First-principles data

PET-OMAD-S (machine-learned potential) predicts that elpasolite Cs2KAlF6 (space group Fm-3m) has a mean atomic volume of 17.2 Å3/atom. r2SCAN+rVV10 with HSE06 band edges gives N vacancy in LiAl(NH2)4 (space group P21/c) (site 4e at 0.21 0.54 0.23, in equilibrium with the phases into which the crystal would decompose) (remark: further charges may be stable) a ΔH$_f$ (E$_F$ = E$_{VBM}$ + E$_g$/2) of 1.82 eV. hybrid DFT (HSE06) gives CaCu$_3$Si (space group I4mm) a mean atomic volume of 16.8 Å3/atom. RPBE gives the (103) PuNi$_2$Si$_2$ surface (space group I4/mmm) a hydrogen adsorption energy calculated with the RPBE functional of -0.31 eV, a *CO adsorption energy ΔE from RPBE of -1.233 eV and a H adsorption energy minus CO adsorption energy (RPBE) of 0.92 eV. DFT (r2SCAN) predicts that Nb3CrN4 (space group R-3m) (on the lattice of Hf3CrN4) (remark: doubtful) has a density of states within about 0.2 eV of the Fermi energy of 0.438 states/eV per atom and a maximum atom-resolved spin moment of 2.877 μB. r2SCAN+rVV10 predicts that Rb$_6$H$_4$S (space group Cmcm) has a conduction-band effective mass of 1.50 m_e. r2SCAN+U shifted to the HSE06 gap gives Ba9Ca3La4Fe8O30 (space group P1) an absorption threshold for vertical transitions at α = 1 μm⁻¹ of 4.00 eV, a computed onset–gap separation (E$_{onset}$ − E$_{gap}$) of 0.22 eV, an absorption threshold for vertical transitions at α = 10 μm⁻¹ of 4.84 eV, a 589 nm absorption coefficient due to k-conserving transitions of 0.00 per μm and an ideal solar cell efficiency for a 0.5 μm thick absorber with direct absorption only of 0.0 %. DFT (r2SCAN) predicts that Zr$_2$Pt$_2$GaBi (space group I$\bar{4}$2d) has a conduction-band effective mass of 0.84 m_e. PBEsol+DMFT gives VMoSe$_2$Te$_2$ (space group P3m1) a largest lasting magnetic moment of any d shell in the paramagnetic regime of 0.720 μB, a maximum instantaneous local moment of a d shell of 1.964 μB and a quasiparticle mass enhancement factor m*/m$_b$ of 1.669. PBEsol + spin-orbit coupling gives Hf$_4$AlC$_2$S (space group P$\bar{6}$m2) a total e–ph coupling constant of 0.21, a percentage of the electron-phonon coupling constant λ from the three lowest branches of 14 %, a critical temperature for superconductivity of 0.00 K, a superconducting critical temperature T$_c$ (anisotropic calculation) of 0.00 K, a γ (with electron-phonon mass enhancement) of 5.4 mJ/(K² mol of formula units) and a sum of the spin-up and spin-down DOS at the Fermi energy of 0.24 per eV per atom. r2SCAN shifted to the HSE06 gap predicts that InAl$_4$S$_7$ (space group Pmn2$_1$) has a computed onset–gap separation (E$_{onset}$ − E$_{gap}$) of 0.03 eV, an absorption threshold for vertical transitions at α = 10 μm⁻¹ of 2.77 eV, a 589 nm absorption coefficient due to k-conserving transitions of 4.1 per μm and an ideal solar cell efficiency for a 0.5 μm thick absorber with direct absorption only of 17.3 %. hybrid DFT (HSE06) predicts that InTa(PO$_4$)$_2$(SO$_4$) (space group Cc) has a computed electronic band gap of 5.08 eV. DFT (r2SCAN) gives VW$_{11}$Pb (space group I4/mmm) a magnetic moment per atom of 0.00 Bohr magnetons per atom. As measured, unstrained SnSe (Fm-3m) has a volume of 27.27 Å³/atom (diffraction). rev-vdW-DF2 predicts that α-SnSe (-1.5% axial strain in the [001] direction) has a mean atomic volume of 27.2 Å3/atom. DFT (r2SCAN) gives PrGaTeO$_6$ (space group P$\bar{3}$1c) (remark: 4f levels left out) an energy above the hull (EAH) of 0.0 meV/atom, a crystallographic density D$_x$ of 6.07 g/cm3 and a spin-orbit-corrected formation energy per atom of -2.189 eV atom⁻¹. DFT (r2SCAN) predicts that MgNb2S4 (space group Pnnm) (at 300 K) has a phonon frequency below which 50% of the heat is carried of 96 1/cm and a phonon frequency below which 90% of the heat is carried of 161 1/cm. r2SCAN+rVV10 predicts that C$_{32}$H$_{30}$N$_{10}$O$_4$S$_2$ (space group P$\bar{1}$) has a conduction-band effective mass of 6.30 m_e. DFT (r2SCAN) gives Ag2TeS (space group C2) a computed energy gap including spin-orbit interaction of 0.00 eV. r2SCAN+rVV10 gives Ag$_2$GeTe$_2$Se (space group Cmc2$_1$) a Pugh's ductility index (B/G) of 3.76, a P-wave velocity V$_P$ of 3.30 km/s, a transverse elastic wave velocity v$_t$ of 1.46 km/s, an average speed of sound of 1.65 km/s, a Debye temperature (Θ$_D$) of 160 K and a glass limit of κ$_{lat}$ of 0.37 W/(m K). DFT (r2SCAN) gives Ca4HoAl15 (space group R-3m) a crystallographic density D$_x$ of 3.12 g/cm3, a formation energy ΔE$_{cp}$ relative to the most competing phases of 104 meV/atom and an electronic DOS g(E$_F$) of 0.28 per eV per atom. G0W0 from r2SCAN (with r2SCAN's spin-orbit coupling added) gives Tl$_3$SiTe$_3$ (space group P$\bar{1}$) a computed minimum direct band gap (G0W0+SOC) of 1.53 eV and a computed minimum direct gap minus fundamental gap from G0W0 with spin-orbit coupling of 0.02 eV. r2SCAN+rVV10 with HSE06 band edges predicts that a rhombohedral ZnTiO$_3$(10$\bar{1}$4)/cubic InP(110) junction has a valence band lineup (film measured from the substrate) of -2.36 eV and a conduction band lineup (film measured from the substrate) of 1.01 eV. DFT (r2SCAN) predicts that LaRhSn$_5$ (space group P4/mmm) has a compression modulus of 73 GPa. r2SCAN+rVV10 predicts that CaInGaBi (space group Pmmm) has a Ca-site V$_{zz}$ of 0.70 ×10²¹ V/m², a quadrupole asymmetry parameter for calcium of 0.24, a Ca NQCC (absolute value) of 0.689 MHz, a highest-frequency Ca NQR line of 0.147 MHz, an In-site V$_{zz}$ of -5.36 ×10²¹ V/m² and a quadrupole asymmetry parameter for indium of 0.92. DFT (r2SCAN) gives AgIn$_2$Sn (space group P4/mmm) an electronic density of states N(E$_F$) with SO coupling of 0.36 per eV per atom. DFT (r2SCAN) predicts that the 193Ir Mössbauer spectrum of La$_3$IrAg (space group P$\bar{1}$) has a chemical isomer shift of Ir relative to iridium metal of 3.03 mm/s. r2SCAN + spin-orbit coupling gives Hf2InC MAX phase (space group P63/mmc) (remark: The undoped crystal's own electrons and holes change the coefficient by 10 μV/K or more up to 10²¹ per cm³ at 300 K, up to 10²¹ at 600 K and up to 10²¹ at 900 K, and the second set's often at heavier doping and lower temperature too. Those values hang on the overlap, and on giving electrons and holes the same relaxation time. r2SCAN can close a real gap) an intrinsic a-axis thermopower at 300 K of 3 μV K⁻¹, an intrinsic a-axis thermopower at 900 K of 11 μV K⁻¹, an intrinsic c-axis thermopower at 300 K of -23 μV K⁻¹, an intrinsic c-axis thermopower at 600 K of -32 μV K⁻¹ and an intrinsic c-axis thermopower at 900 K of -37 μV K⁻¹. hybrid DFT (HSE06) gives LuCu$_6$O$_8$Br (space group Fm$\bar{3}$m) a maximum absolute local magnetic moment on Cu (atomic-sphere integration) of 0.72 μB. DFT (r2SCAN) gives Ce (space group Cmcm) an unscreened plasma frequency of 4.54 eV, a root mean square (RMS) electron velocity on the Fermi surface of 3.17 ×10⁵ m/s, a figure of merit ρ$_{0λ}$ of 8.54 ×10⁻¹⁶ Ω m², a min. plasma freq. of 4.19 eV, a highest plasma frequency ω$_p$ in any direction of 5.00 eV and a best-axis ρλ of 7.01 ×10⁻¹⁶ Ω m². r2SCAN + spin-orbit coupling predicts that Li$_2$PbGeBr$_6$ (space group R3) has an electronic band gap at the r2SCAN+SOC level of 2.64 eV. DFT (r2SCAN) predicts that WCoPt (space group Imm2) has a ρλ product along the least favorable axis of 21.8 ×10⁻¹⁶ Ω m². DFT (r2SCAN) predicts that Na$_2$AgIrF$_8$ (space group P2/m) has a magnetic moment per atom of 0.00 Bohr magnetons per atom.